Simulation summary

r2SCAN+rVV10 predicts that PaSrCl6 (R-3, No. 148) has a CBM effective mass of 10.00 m_e.

rVV10 predicts that As substituting for Te (site 1 of 3) in Ga8Te3Se4S (P1) (1 in 6) has a unit-cell parameter a of 3.949 Å, a b-axis lattice constant of 6.829 Å, a lattice parameter c of 16.43 Å, an avg. dopant–NN distance (3 neighbors) of 2.465 Å and a relative change in mean atomic volume of -2.274 %.

r2SCAN meta-GGA gives Sm4N2S3 (C2/m, No. 12) (temp. 600 K) a 50% thermal conductivity accumulation frequency at 100 nm grain size of 68 cm⁻¹ and a 90% thermal conductivity accumulation frequency at 100 nm grain size of 175 cm⁻¹.

r2SCAN meta-GGA gives Sc2MgRh3 (P4/mmm) a wavelength of the reflectance dip of 410 nm and a dip reflectivity R_dip of 32 %.

In the lab, MgCO3 (R-3c) shows a formation enthalpy of -1095.8 kJ/mol, or -2.2714 eV/atom (298 K). BEEF-vdW, with its ensemble's spread predicts that magnesite (magnesium carbonate) (R-3c, No. 167) has a formation energy of -2.06 eV/atom.

r2SCAN+rVV10 gives Np3PaCs4S12 (Im-3m, No. 229) a total ms (with SOC) of 5.60 μB per formula unit.

HSE06 hybrid DFT predicts that C3O6Cl2 (R-3c, No. 167) has a calculated Eg^dir of 4.36 eV.

r2SCAN meta-GGA gives Zn5Cd3S5Se3 (P3m1, No. 156) a CBM effective mass of 0.16 m_e.

HSE06 hybrid DFT predicts that Li3CuCl4 (I-42m) has a calculated Eg (direct) of 4.608 eV.

r2SCAN meta-GGA predicts that IrTl3F6 (Immm, No. 71) has a CBM effective mass of 0.56 m_e.

In the lab, unstrained Mn2AlB2 (Cmmm) shows an ordered moment of 0.71 μB (for Mn, 1.6 K, neutron powder diffraction). GGA-PBEsol gives Mn2AlB2 MAB phase (Cmmm) (-2% uniaxial strain along [001]) a DOS near EF (about ±0.2 eV) of 0.562 states/eV per atom, a spin polarization near the Fermi level of 4.14 %, a maximum local spin moment of 0.265 μ_B, an energy difference ΔE with respect to the unstrained lattice of 5.350 meV per atom and a uniaxial stress (tension positive) of -9.472 GPa.

r2SCAN meta-GGA predicts that IrSn4 (P3121) (at 600 K) (remark: metallic, and in good metals electrons carry most of the heat; the lattice part leaves out scattering by electrons, so may be too high) has a lattice contribution to the thermal conductivity parallel to a of 1.5 W/(m K), a phonon thermal conductivity along b of 1.5 W/(m K) and a lattice part of the thermal conductivity along c of 1.7 W/(m K).

GGA-PBEsol predicts that Sn2Au2Pd (C2/c, No. 15) has a lowest Γ-point phonon frequency excluding acoustic modes (imaginary reported as negative) of 38.11 cm⁻¹.

r2SCAN meta-GGA predicts that Zn12Pd3Ni (P4/mmm, No. 123) has a 3d-projected electron count per Ni site in the occupied bands of 9.1, a centroid of the occupied Ni 3d PDOS (EF = 0) of -1.80 eV, a 4d-projected electron count per Pd site in the occupied bands of 9.6, a centroid of the occupied Pd 4d PDOS (EF = 0) of -3.61 eV, a 3d-projected electron count per Zn site in the occupied bands of 10 and a centroid of the occupied Zn 3d PDOS (EF = 0) of -7.82 eV.

r2SCAN+rVV10 gives NaCuZrTe3 (Pnma) a bulk modulus K of 33 GPa.

r2SCAN meta-GGA gives In3MgBa2Ge4 (P-4m2, No. 115) a real part of the relative permittivity at 633 nm of 8.0 and an imaginary dielectric function ε2(633 nm) of 20.